Calculated properties

Mg3Mn4S8 (C2/m, No. 12) / HSE06 / computed band gap 0.0 eV
W2MoSe6 (P-6m2, No. 187), point defect V_W, in the growth regime where the defect forms most readily / r2SCAN+rVV10 with HSE06 band edges / formation energy with Fermi level at valence band top (charge +1) 3.49 eV / formation energy with Fermi level at valence band top (charge 0) 3.45 eV / formation energy with Fermi level at valence band top (charge -1) 4.10 eV / formation energy with Fermi level at valence band top (charge -2) 5.05 eV / formation energy with Fermi level at valence band top (charge -4) 7.16 eV
PbB2HfSe6 (R-3, No. 148) / HSE06 / computed band gap 1.8 eV
Ta2V4O9 (P-3c1, No. 165) / r2SCAN+U / shear modulus 69 GPa / Young's modulus 184 GPa
Rh3PdSn2 (Pmc2_1, No. 26) / r2SCAN / states at the Fermi level per eV per atom of its element (Rh 4d) 0.70 / states at the Fermi level per eV per atom of its element (Pd 4d) 0.28 / states at the Fermi level per eV per atom of its element (Sn 5s) 0.043 / states at the Fermi level per eV per atom of its element (Sn 5p) 0.17
Ag2MgSnS4 (P-42m, No. 111), vanadium replacing tin / HSE06 / transition level above valence band (+1/0) 0.17 eV / transition level below conduction band (+1/0) 1.42 eV / transition level above valence band (0/-1) 0.99 eV / transition level below conduction band (0/-1) 0.60 eV
Rb6InP3S14 (C2/c, No. 15), point defect Cl_S, 8f site at (0.07, 0.05, 0.35) / HSE06 (remark: further charges may be stable) / transition level above valence band (+1/-1) 1.70 eV / transition level below conduction band (+1/-1) 1.36 eV
In4SnS7 (Pmn2_1, No. 31) / r2SCAN+rVV10 / formation energy -0.6 eV/atom
Rb3LiU2Se6 (C2/m, No. 12) / r2SCAN+rVV10 / band centre from the Fermi level (filled shells, Se 4p) -2.65 eV
C15H13FN2O3 (P-1) / r2SCAN+rVV10 / electrons per atom (filled shells, N 2p) 3.6 / band centre from the valence band top (filled shells, N 2p) -6.44 eV / electrons per atom (filled shells, F 2p) 5.3 / band centre from the valence band top (filled shells, F 2p) -6.22 eV
Ta4CN (C2/m, No. 12) / r2SCAN / bulk modulus 281 GPa
Ni3Pt4In (Pmma) / r2SCAN / field gradient Vzz (In) -4.31 ×10²¹ V/m² / field gradient's asymmetry (In) 0.29 / quadrupole coupling size (In) 80.5 MHz / highest NQR line (In) 13.3 MHz
Cs2RbPaSe4 (P2/m, No. 10) / r2SCAN+rVV10 / rms displacement at 298 K (Cs, a) 0.279 Å / rms displacement at 298 K (Cs, b) 0.166 Å / rms displacement at 298 K (Cs, c) 0.266 Å / rms displacement at 298 K (Rb, a) 0.116 Å / rms displacement at 298 K (Rb, b) 0.139 Å / rms displacement at 298 K (Rb, c) 0.165 Å
Li2PdF6 (P4_2/mnm, No. 136), T = 300 K / r2SCAN / frequency below which heat is carried in 100 nm grains (50%) 76 cm-1 / frequency below which heat is carried in 100 nm grains (90%) 217 cm-1
In(SH)Se (Cmc21) / r2SCAN+rVV10 / hole density of states mass 1.9 m_e / effective density of valence states at 300 K 6.8e+19 per cm³ / distance to the next valence band 0.12 eV
BeCu2GeS4 (I-4), -1.5% biaxial strain in the (001) plane / HSE06 / computed smallest direct gap 2.594 eV / median energy of the optical transitions 7.070 eV / energy relative to the unstrained cell 2.977 meV/atom / mean in-plane stress, positive in tension -1.796 GPa
Ni0.625Mg0.375O (Fm-3m, No. 225), randomly mixed alloy / r2SCAN+U / formation energy -1.9 eV/atom
ruthenium monoboride (P6_3/mmc, No. 194) / r2SCAN / plasma frequency 5.71 eV / rms Fermi velocity 7.32 ×10⁵ m/s / resistivity times mean free path 11.1 ×10⁻¹⁶ Ω m² / lowest plasma frequency 2.90 eV / highest plasma frequency 6.69 eV / resistivity times mean free path along best axis 8.09 ×10⁻¹⁶ Ω m²
In2UCl4F2 (C2/m, No. 12) / HSE06 / computed band gap 3.4 eV
Fe5Al3 (Im-3m) / r2SCAN+rVV10 / volume 12 Å³/atom
Ti5Ni8Ga3 (Pm-3m, No. 221) / PBEsol / bulk modulus 179 GPa
gallium orthophosphate (Pna2_1, No. 33) / HSE06 / computed band gap 6.7 eV [observed: GaPO4 (P3121): band gap 7.1 eV]
AgZn2AlSe4 (I-42m, No. 121) / r2SCAN / electron effective mass 0.15 m_e
Pd2Au5In4 (P2/m, No. 10) / r2SCAN / mean Bader basin volume (Pd) 17.4 Å³ / mean Bader basin volume (Au) 21.4 Å³ / mean Bader basin volume (In) 16.1 Å³
InBi (P4/nmm), -3.6% biaxial strain in the (100) plane / r2SCAN+D3(BJ) (remark: doubtful) / mean Fermi velocity 6.167 10⁵ m/s
BaCaMgTe3 (Cmcm, No. 63) / r2SCAN+rVV10 / electron mass (along a) 0.28 m_e / electron mass (along b) 0.56 m_e / electron mass (along c) 0.67 m_e
dicalcium stannate (Pbam, No. 55), point defect N_O, 4g (0.23, 0.05, 0), in the defect's most favourable growth limit / r2SCAN with HSE06 band edges / formation energy with Fermi level at valence band top (charge 0) 2.94 eV / formation energy with Fermi level at valence band top (charge -1) 5.46 eV
LaMg2Cu2Ge2 (R-3m, No. 166) / r2SCAN / mean Bader basin volume (La) 23.1 Å³ / mean Bader basin volume (Mg) 6.5 Å³ / mean Bader basin volume (Cu) 19.4 Å³ / mean Bader basin volume (Ge) 28.6 Å³
VO(HPO4)·2H2O (P21/c) / r2SCAN+U+rVV10 / energy above hull 0.0 meV/atom / density 2.63 g/cm³
Ta6VMn5 (Cmmm) / r2SCAN / resistivity times mean free path along worst axis 21.5 ×10⁻¹⁶ Ω m² / spin polarisation of current -5 %
Tl3GeTe3 (P-1, No. 2) / r2SCAN+rVV10 / nearest neighbours (Ge–Ge) 2.44 Å / nearest neighbours (Ge–Te) 2.57 Å / nearest neighbours (Tl–Te) 3.28 Å
HfTi3Sb2As2 (P3m1, No. 156) / r2SCAN / interband ε2 (0.5 eV) 52 / interband ε2 (0.75 eV) 40 / interband ε2 (1 eV) 33 / interband ε2 (1.25 eV) 24 / interband ε2 (1.5 eV) 20 / interband ε2 (2 eV) 18